Simulation summary

| crystal | symmetry | case | theory | remark | volume [Å³/atom] | experiment |
|---|---|---|---|---|---|---|
| In6P3AsSb2 | P3m1 | - | SG4 | - | 28.7 | - |
| Ag₂Zn₇Ga₂ | #12 | - | DFT-r2SCAN | - | 15.9 | - |
| BaCa₂Sn | #63 | -0.8% (001) biaxial strain | r2SCAN+D3(BJ)-ATM+SOC | - | 38.9 | - |
| Zn2In2Ga3 | C2/m | - | DFT-r2SCAN | - | 19.5 | - |
| ZrPdPt₇ | #42 | - | DFT-PBEsol | - | 15.4 | - |
| pyrophyllite dehydroxylate (Al₂Si₄O₁₁) | - | +2.25% (001) biaxial strain | HSE06+D3(BJ) | - | 13.3 | unstrained Al2Si4O11 (P-1): volume 13.02 Å³/atom (diffraction) |
| RbKUCl6 | P-31c | - | r2SCAN+U | - | 37.0 | - |
| Nb4ZnGeC2 | P-6m2 | - | PET-OMat-S (machine-learned potential) | - | 14.7 | - |
| FeNi₂Ge | #225 | - | DFT (LDA) | - | 11.1 | - |
| K₂TaNbO₆ | #8 | under uniaxial strain of +2% in the [001] direction | PET-OMAD-S (machine-learned potential) | - | 12.8 | - |
| Ti₄PdAu | #65 | - | OFR2 | - | 16.2 | - |
| ZnTe (zinc telluride) | #186 | +1% (0001) biaxial strain | AM05 | - | 28.6 | unstrained ZnTe (F-43m): volume 28.22 Å³/atom (diffraction) |
| HfPt₂Ag | #123 | - | DFT-r2SCAN | - | 17.0 | - |
| Pd₂Pt₄Ge₃ | #38 | under uniaxial strain of +2% in the [010] direction | PET-OMat-S (machine-learned potential) | - | 15.8 | - |
| SnPb₉Si₂ | #115 | - | DFT-PBEsol | - | 36.6 | - |
| CoNiB₂ | #26 | - | DFT-r2SCAN | - | 7.7 | - |
| Co3CuAl4 | P2/m | +3.6% uniaxial strain along [001] | DFT-PBEsol | - | 12.2 | - |
| IrPtRh₂ | #10 | - | BEEF-vdW | - | 14.8 | - |
| C10H8ClNO2S | P-1 | - | rVV10 | - | 11.3 | - |
| Zn₂Al₃SiAsTe₇ | #6 | - | DFT-HSE06 | - | 29.9 | - |
| D022 vanadium trialuminide | - | +0.5% (110) biaxial strain | HISS | - | 14.3 | - |
| CsK₂I₃ | #164 | - | DFT-HSE06 | - | 50.0 | - |
| YPt7Sn2Ge2 | I4/mmm | - | DFT-r2SCAN | - | 19.8 | - |
| LiMnF₄ | #14 | - | SevenNet-l3i5 (machine-learned potential) | - | 11.6 | - |
| ScZrS | P4/nmm | - | MACE-MPA-0 (machine-learned potential) | - | 20.2 | - |
| FeIrRh₃ | #8 | - | DFT-HSE06 | not the ground state | 13.6 | - |
| Rb₂PbPuO₆ | #166 | - | DFT-r2SCAN | - | 16.2 | - |
| fluorite ceria | - | - | SevenNet-l3i5+D3(BJ) (machine-learned potential) | - | 13.4 | volume 13.18 Å³/atom (298 K, diffraction) |
| Tl2PuO4 | C2/m | - | r2SCAN+U | - | 18.9 | - |
| LaW₂Ge₂C | #123 | - | MS1 | - | 16.8 | - |
| LaPtPd₂Ga₂ | #65 | -1.2% (010) biaxial strain | PET-OMat-S (machine-learned potential) | - | 18.5 | - |
| K₂Ca₂OsO₆ | #12 | - | DFT-r2SCAN | - | 15.9 | - |